Computed values

Calculations on chalcopyrite AgAlTe₂ with HSE06 yield an E_f of -0.50 eV atom⁻¹.
With r2SCAN, we obtain for CsVF3 [Pm-3m] a density ρ of 5.13 g/cm³ and a cohesive energy E_c of 4.66 eV atom⁻¹.
Calculations on tetragonal HgBeGeSe₄ [I4̄] with strained cells' stresses (r²SCAN+rVV10) yield a longitudinal elastic constant c_l (input to AMSET) of 79 GPa.
Calculations on diamond (C) (at 3 GPa) with PET-OMAD-S (machine-learned potential) yield a cell volume per atom of 5.6 Å³ per atom. Measurements on C (Fd-3m) at ambient pressure find a volume of 5.67 Å³/atom (diffraction).
With r2SCAN, we obtain for rhombohedral KNaPt₅Cu₂ [R3̄m] a net magnetic moment μ of 0.00 Bohr magnetons per atom.
Calculations on rhombohedral Nb₂W₅Co₆ [R3m] with r2SCAN yield an E_f of 0.03 eV atom⁻¹.
Calculations on FeCrS2 [P-3m1] with r2SCAN yield a density ρ of 4.75 g/cm³, an energy above the convex hull of competing phases of 103 meV per atom, a cohesive energy E_c of 4.22 eV atom⁻¹ and a N(E_F) of 0.31 per eV per atom.
With PET-OMAD-S (machine-learned potential), we obtain for monoclinic Ta₂Nb₂AsBi₃ [C2] a frequency of the lowest Γ-point optical mode (negative values denote imaginary frequencies) of 41.07 1/cm.
Calculations on cubic NaTcO₃ [Pm3̄m] with PBEsol yield a density ρ of 5.05 g/cm³ and a N(E_F) of 0.34 per eV per atom.
With r2SCAN, we obtain for tetragonal U₂Pt₂In [P4/mbm] (no spin) a compression modulus of 147 GPa.
Calculations on tetragonal PbLaO₂Cl [I4mm] with r2SCAN yield an energy above the convex hull of competing phases of 29 meV per atom.
With r2SCAN, we obtain for cubic Ca₄P₆N₁₂Te [I4̄3m] a density ρ of 3.16 g/cm³ and a cohesive energy E_c of 4.96 eV atom⁻¹.
With r2SCAN, we obtain for rhombohedral K₃Au₃Sb₂ [R3̄m] a high-frequency dielectric constant of 9.83.
With PBEsol, we obtain for triclinic Na₄ZrSnSe₆ [P1] a density ρ of 4.390 g/cm³, a nearest-neighbor distance averaged over all atoms of 2.706 Å, a cell length a of 5.883 Å, a length of lattice vector b of 6.901 Å, a unit cell dimension c of 8.515 Å and an average bond length from Sn to its 4 closest atoms of 2.633 Å.
With r2SCAN, we obtain for iridarsenite (IrAs2) [P21/c] a net magnetic moment μ of 0.00 Bohr magnetons per atom.
With RPBE, we obtain for TaMoCO [P3m1] (remark: doubtful: it includes the strain energy of another functional's geometry) an E_f of -0.69 eV atom⁻¹.